First-principles data

Formula & Symmetry & observed & Functional & V/N [Å^3/atom] \\
\hline
Pd$_2$AuGaO$_5$ & Pm & - & r2SCAN meta-GGA & 12.4 \\
TaRuAu & I4mm & - & r2SCAN meta-GGA & 16.3 \\
Wadsley–Roth Nb$_9$VO$_{25}$ & - & - & r2SCAN+rVV10 & 13.5 \\
UGe$_3$ & Pm-3m & volume 18.60 Å³/atom (diffraction) & CHGNet 0.3.0 (machine-learned potential) & 18.8 \\